## CoPt3 (Pm-3m)
EAM (force field) results
cell volume per atom: 14 Å³ per atom
expt.: volume 14.06 Å³/atom (diffraction)

## Ba3CaBi2O9 (Immm)
r2SCAN meta-GGA results
heat of formation: -2.2 eV/atom